First-principles data

r2SCAN+U run on CaMg14CrO16 (Pmmm) finished: density-of-states mass of conduction electrons = 1.6 m_0, conduction band effective density of states Nc at room temperature = 5.3e+19 cm^-3, gap to the next-higher conduction band in the same spin channel = 0.37 eV, spin splitting between the conduction band edges = 0.43 eV, hole effective mass = 6.1 m_0, effective hole mass for density of states calculations = 5.2 m_0
r2SCAN+rVV10 run on monoclinic Ca₃Ag₂Br₈ (C2/m) finished: mean Bader effective charge QB of Ag = 0.48 e, mean Bader effective charge QB of Ca = 1.56 e, mean Bader effective charge QB of Br = -0.71 e
r2SCAN+U run on TbMnO3 (Pnma), at 600 K finished: intragrain lattice thermal conductivity along a for a grain size of 100 nm = 2.3 W/(m K), b-axis lattice thermal conductivity of a single 100 nm grain = 3.2 W/(m K), c-axis lattice thermal conductivity of a single 100 nm grain = 2.5 W/(m K)
r²SCAN run on Y3Rh2AuZn3 (P-62m) (remark: metallic, and in good metals electrons carry most of the heat) finished: ratio of bulk to shear moduli (K/G) = 2.83, longitudinal sound velocity = 4.25 km s⁻¹, transverse elastic wave velocity vt = 2.08 km s⁻¹, average speed of sound = 2.34 km s⁻¹, Debye temp. = 260 K, κ_min = 0.65 W/(m K)
DD-RSH-CAM with spin-orbit coupling run on Sr3SiO (Pnma) finished: calculated band gap = 0.71 eV [observed: optical gap 0.84 eV (from a Tauc plot for a direct gap, at room temperature, by diffuse reflectance, on a pressed powder)]
r²SCAN run on orthorhombic Mg₂NiRhP₂ (Ibam) finished: ρλ along the worst axis = 29.0 ×10⁻¹⁶ Ω m²
r²SCAN run on orthorhombic ScV₂Ge (Cmcm) finished: V/N = 16.2 Å³/atom
r²SCAN run on monoclinic Mg₂Cd₃ZnO₆ (C2) finished: softest optical mode frequency at q = 0 (negative if unstable) = 52.30 1/cm
r²SCAN run on monoclinic Mg₃PtBi (P2₁/m) finished: first-neighbor distance r(Mg–Pt) = 2.54 angstrom, first-neighbor distance r(Mg–Bi) = 2.95 angstrom
r²SCAN run on hexagonal Ba₃Zn₃Bi (P6₃/m) finished: electron occupation of the 6p subshell per bismuth atom = 4.9, Bi 6p-band center vs. EF (occupied states) = -1.71 eV
r²SCAN run on rhombohedral LaAlO3 (R-3c) finished: E(VB) − E(VB−1) = 0.01 eV
HSE06 run on triclinic C₈H₇N₃O₃S (P-1) finished: calculated min. direct gap = 3.43 eV, calculated electronic band gap Eg with SOC included = 3.01 eV
r²SCAN run on NZP-type potassium zirconium phosphate finished: first-neighbor distance r(P–O) = 1.53 angstrom, first-neighbor distance r(Zr–O) = 2.07 angstrom, first-neighbor distance r(K–O) = 2.82 angstrom
r²SCAN run on hexagonal Hf₂Ge (P-62m) finished: wavelength of the dip in reflectivity = 390 nm, minimum reflectance of the dip = 37 %
r²SCAN run on monoclinic Rb₂Pt(H₂O₂)(CN)₄ (C2/c) finished: distance to the convex hull = 309 meV/atom, cohesive energy = 4.83 eV atom⁻¹, mass per unit volume = 3.34 g/cm^3, formation energy with SOC = -0.346 eV atom⁻¹
r2SCAN with HSE06 band edges run on O3-NaRhO2 (R-3m), Na vacancy, in the growth that favours it most (remark: further charges may be stable) finished: formation energy with the Fermi level at midgap = -0.08 eV
r²SCAN run on Ni7PdPt3 (P1) finished: EFG Vzz (Pd) = -2.40 ×10²¹ V/m², palladium electric field gradient (EFG) asymmetry parameter = 0.77, size of the Pd NMR quadrupolar coupling CQ = 38.2 MHz, Pd NQR frequency ν_NQR (highest line) = 10.5 MHz
r2SCAN+SOC run on orthorhombic Ba₂BiInSe₅ (Cmc2₁), electrons in the conduction band finished: S (300 K, doping 1e+18 cm⁻³) = -430 μV/K, S (300 K, doping 1e+19 cm⁻³) = -252 μV/K, S (300 K, doping 1e+20 cm⁻³) = -122 μV/K, S (300 K, doping 1e+21 cm⁻³) = -22 μV/K
r²SCAN run on D022 vanadium trialuminide, biaxial ε∥ = +0.5%, (110) plane finished: lattice constant a = 3.751 angstrom, c-axis length = 8.282 angstrom, mass per unit volume = 3.758 g/cm^3, average nearest-neighbor distance = 2.644 angstrom, minimum first-shell distance around V = 2.644 angstrom, distance from V to its farthest first-shell neighbor = 2.794 angstrom [observed: unstrained VAl3 (I4/mmm): a = 3.78, c = 8.321 Å (diffraction)]
r2SCAN+rVV10 run on triclinic AuSeO₃ (P-1) finished: stiffness matrix element C24 = 3.8 GPa, stiffness matrix element C25 = -5.1 GPa, stiffness matrix element C26 = -7.2 GPa, stiffness matrix element C34 = -3.1 GPa, stiffness matrix element C35 = 3.1 GPa, stiffness matrix element C36 = 0.9 GPa
MACE-MPA-0 (machine-learned potential) run on orthorhombic Fe₉Sn₂Si (Immm) finished: VRH shear modulus G = 58.28 GPa, Young's modulus E in the Hill approximation = 156.9 GPa, ω_max(Γ) of the simulation cell = 344.6 1/cm, excess enthalpy over a mechanical mixture of Fm-3m Fe₃Sn and Fm-3m Fe₃Si = 1.857 meV/atom, Poisson's ratio from the Hill-averaged bulk and shear moduli = 0.346, longitudinal sound speed in the polycrystalline material = 5.478 km s⁻¹
r2SCAN+rVV10 run on rhombohedral NaCa₂GaCl₆ (R3) finished: average electron effective mass = 1.10 m_0
r²SCAN run on orthorhombic SrAgGa (Pnma) finished: ρλ along the worst axis = 27.7 ×10⁻¹⁶ Ω m²
r²SCAN run on Ba6Sr5Ca (Immm) finished: first-neighbor distance r(Ba–Ca) = 4.22 angstrom, first-neighbor distance r(Ba–Sr) = 4.26 angstrom